Laboratory data

| compound | unit cell volume, measured |
|---|---|
| Co3O4 (cubic, Fd-3m, 56 atoms per cell) | 522.8 Å³, or 9.34 Å³ per atom |
| MgTe(H4O3)3 (R3, hexagonal axes, 69 atoms per cell) | 633.9 Å³, or 9.19 Å³ per atom |
| ZrZn22 (Fd-3m, 184 atoms per cell, diffraction) | 2805 Å³, or 15.24 Å³ per atom |
| ScCl3 (BiI3 type, R-3, hexagonal axes, Z = 6) | 627.5 Å³, or 26.15 Å³ per atom |
| BeO (wurtzite, P63mc, Z = 2, 298 K) | 27.61 Å³, or 6.90 Å³ per atom |
| AlFe3 (Fm-3m, 16 atoms per cell, 295 K, room-temperature experimental value quoted from earlier work) | 194.1 Å³, or 12.13 Å³ per atom |
| Zr (α, hP2, P63/mmc, 2 atoms per cell, 298 K) | 46.56 Å³, or 23.28 Å³ per atom |
| CePtGe (Pmmn, 24 atoms per cell, X-ray diffraction) | 496.6 Å³, or 20.69 Å³ per atom |
| CrSb (P63/mmc, Z = 2, powder X-ray diffraction) | 80.83 Å³, or 20.21 Å³ per atom |
| Sc5Co2In4 (Pbam, Z = 2, single crystal, 296 K, single-crystal X-ray diffraction) | 436.2 Å³, or 19.83 Å³ per atom |
| CuCN7H (P212121, 40 atoms per cell, 293 K, diffraction) | 489.7 Å³, or 12.24 Å³ per atom |
| Sb2Tl7 (Im-3m, 54 atoms per cell, single crystal, X-ray diffraction) | 1568 Å³, or 29.04 Å³ per atom |